compound & symmetry & case & method & remark & lattice thermal conductivity in the c direction at 300 K [W m⁻¹ K⁻¹] & observed \\
\hline
platinum disulphide (PtS$_{2}$) & P6$_{3}$mc & - & r2SCAN+D3(BJ) & doubtful: two programs disagree under rVV10 & 3.425 & PtS2 (P-3m1): thermal conductivity 85.6 W/(m K) (film, 4 nm, in the basal plane, 295 K, optothermal Raman) \\
3R-WS2 & R3m & +4.5% biaxial strain in the (0001) plane & r2SCAN+D3(BJ) & doubtful: two programs disagree under rev-vdW-DF2 & 3.932 & unstrained WS2 (P63/mmc): thermal conductivity 2.9 W/(m K) (along c, 295 K, frequency-domain thermoreflectance) \\
GeSi$_{2}$ & P-3m1 & ε$_{biax}$ = +3% in the (0001) plane & DFT-r2SCAN & doubtful: two programs disagree under PBEsol & 51.17 & - \\